First-principles data

| Compound | Symmetry | System | experiment | Functional | Theoretical minimum direct energy gap [eV] |
|---|---|---|---|---|---|
| AlInGa2Sb3As | Cm | - | - | HISS | 1.095 |
| SnTe | Cmc2₁ | - | SnTe (Fm-3m): band gap = 0.2 eV | SCAN+rVV10 | 0.779 |
| NaGaGeO₄ | I4̄ | - | - | HSE06 | 5.330 |
| CuGeAsSe | R3m | (11-20) surface, 7.9 Å film | - | LDA | 0.503 |
| CsYIn₂I₄Br₂ | P1 | -1% uniaxial deformation along [001] | - | r2SCAN0 | 3.999 |
| NaCuHgHfSSe3 | P1 | - | - | PBEsol0 | 2.495 |
| TiSnO₄ | P2₁2₁2₁ | - | - | HSEsol | 4.424 |
| PtTeBr₂ | P2₁/m | with the lattice vectors of PtTeCl₂ | - | DSH | 1.865 |